formula	unit cell volume (measured) [Å³]
Be2B (Fm-3m, Z = 4, diffraction)	101.8